First-principles data

Calculations on ordered In0.2Al0.8N in I-4 with r2SCAN yield an effective mass of electrons of 0.29 m_e.

With B1WC, we obtain for Na4MgSi2Se6 in C2 (-1% uniaxial strain along [100]) a calculated minimum direct energy gap of 3.812 eV. Experimentally, unstrained Na4MgSi2Se6 (C2) has a band gap of 2.85 eV (UV-vis-NIR diffuse reflectance).

With r2SCAN, we obtain for In5CoDy(100) surface in P4/mmm (top layer DyCoIn2, then 3 In) a work function φ of 4.06 eV.

Calculations on ReTe2Cl12 in P-1 with r2SCAN+rVV10 yield an asymptotic Curie temperature of -51 K.

Calculations on Fe2BaNaF9 in P2_1/c with r2SCAN+U yield a formation energy per atom of -3.10 eV atom⁻¹.

With HSE06, we obtain for K2P in R-3m a calculated band gap of 0.70 eV.

Calculations on ordered Ge0.25Si0.75 in Cmcm with r2SCAN (remark: without LO-TO splitting) yield a highest phonon wavenumber at q = 0 (without LO–TO splitting) of 495 1/cm. Measurements on Ge0.25Si0.75 (diamond-type random alloy, Fd-3m) find a highest zone-centre phonon of 502 cm⁻¹ (film, 300 K, Raman scattering).

With r2SCAN, we obtain for Al3NbTi2 in Cmmm a calculated band gap of 0.00 eV.